| crystal | space group | system | method | remark | result | experiment |
|---|---|---|---|---|---|---|
| TiSnS2Se2 | P3m1 | - | LAK | - | calculated direct gap E<sub>g</sub>,dir 0.386 eV | - |
| TaVSi | P3m1 | - | DFT-r2SCAN | - | lowest zone-centre optic mode frequency (negative when imaginary) 154.8 cm⁻¹ | - |
| lead(II) bromide | P-62m | - | r²SCAN+rVV10 | - | heat of formation -1.03 eV atom⁻¹ | PbBr2 (Pnma): formation enthalpy -278.7 kJ/mol (standard enthalpy quoted from a thermochemical table) |
| LiBa2CuTe4 | P-4m2 | - | r²SCAN+rVV10 | - | mean atomic volume 30.1 Å^3/atom | - |
| VBO4 | I-4 | - | DFT-r2SCAN | - | magnetization M 0.00 Bohr magnetons per atom | - |
| Tl<sub>4</sub>(CO<sub>3</sub>)ICl | Pmm2 | - | r²SCAN+rVV10 | - | mean atomic volume 24.2 Å^3/atom | - |
| Ca<sub>3</sub>BN<sub>3</sub> | P4/mmm | - | DFT-HSE06 | - | magnetization M 0.00 Bohr magnetons per atom | - |
| magnesium dichromate | C2 | element: Li | r²SCAN+U | - | average binding energy of interstitial Li 3.29 eV atom⁻¹; average Li insertion potential vs. Li metal 3.29 V; volume expansion upon Li insertion -1.7 %; E<sub>hull</sub> of the Li-filled phase (that phase excluded from the hull) 92 meV per atom | - |
| BaIr<sub>3</sub>B<sub>2</sub> | P6/mmm | - | DFT-r2SCAN | - | theoretical density 14.27 g/cm^3; decomposition energy ΔE<sub>d</sub> (compound minus competing phases) 68 meV per atom; crystal binding energy relative to isolated atoms 6.38 eV atom⁻¹; DOS(E<sub>F</sub>) 0.18 per eV per atom | - |
| LuHgSn | F-43m | - | DFT (LDA) | - | elastic stiffness constant C<sub>44</sub> 1.93 GPa; VRH Poisson's ratio 0.482; longitudinal wave velocity of the polycrystalline aggregate 2.601 km/s; aggregate shear-wave velocity V<sub>S</sub> 0.485 km/s; θ<sub>D</sub> from elastic constants 56.41 K | - |
| TlMn<sub>3</sub>Te<sub>4</sub> | P6<sub>3</sub>/mmc | - | DFT-r2SCAN | - | heat of formation -0.49 eV atom⁻¹ | - |
| 2H-CuScO2 | P63/mmc | - | DD-r²SCANH with spin-orbit coupling | - | calculated energy band gap 4.01 eV | CuScO2 (phase not stated): optical gap 3.3 eV |
| YAcS<sub>3</sub> | Pnma | phosphorus dopant on a sulfur site | the study of a defect (r²SCAN+rVV10, against HSE06's band edges) | - | formation energy of the defect with the Fermi level at mid-gap, under growth conditions that favour it 1.24 eV; luminescence peak position 0.53 eV; defect capture barrier E<sub>b</sub> (classical) 0.06 eV | - |
| B2 ZrOs | - | - | DFT-r2SCAN | - | mean atomic volume 17.5 Å^3/atom | volume 17.37 Å³/atom (diffraction) |
| TlSe<sub>3</sub>Cl | P2 | - | r²SCAN+rVV10 | - | mean atomic volume 28.8 Å^3/atom | - |
| LiLu<sub>4</sub>AlSe<sub>8</sub> | F-43m | +2.4% biaxial strain in the (110) plane | DFT-PBEsol | - | hole effective mass (harmonic mean over directions) 0.374 mₑ; strain energy per atom 8.010 meV per atom; average in-plane stress (tensile positive) 2.139 GPa | - |
| chalcopyrite copper indium telluride (110) surface | - | 6.7 Å film | DFT-PBEsol | - | valence band maximum below the vacuum level 4.90 eV | - |
| Mn2CoPt4 | P2/m | - | DFT-r2SCAN | - | heat of formation -0.45 eV atom⁻¹ | - |
| MgPtPb | F-43m | - | r²SCAN+rVV10 | - | heat of formation -0.49 eV atom⁻¹ | - |
| gamma-copper(I) bromide | F-43m | at 2 GPa | DFT-PBE | - | mean atomic volume 22.5 Å^3/atom | CuBr (F-43m) at ambient pressure: volume 23.09 Å³/atom (diffraction) |
| LiBiO<sub>2</sub> | P2/c | - | DFT-r2SCAN | - | calculated minimum direct band gap 2.90 eV | - |
| hafnon (hafnium silicate) | - | - | DFT-PBEsol | - | hole effective mass (harmonic mean over directions) 2.322 mₑ | - |
| NaMnVBr<sub>6</sub> | C2 | - | r²SCAN+U+rVV10 | the magnetic order is undecided | largest site-resolved magnetic moment 4.56 μ_B; μ<sub>0M</sub> 0.33 T; energetic preference for ferromagnetism over the lowest-lying alternative ordering 0.0 meV per magnetic atom | - |
| LiZnP | F-43m | - | DFT-PBE | - | theoretical density 3.61 g/cm^3; decomposition energy ΔE<sub>d</sub> (compound minus competing phases) -124 meV per atom; crystal binding energy relative to isolated atoms 2.64 eV atom⁻¹ | - |